Compound; Space group; measured; Functional; Result
rhombohedral aluminium carbide; R-3m, #166; band gap 2.3 eV (single crystal, optical absorption); HSE06; calculated band gap 2.16 eV
zinc metavanadate (ZnV2O6); Amm2, #38; -; r2SCAN+D3(BJ); "lowest optical phonon at the zone centre (negative if imaginary) 37.12 cm⁻¹; mean electronic relative permittivity 3.821; long-wavelength refractive index (mean over directions) 1.955"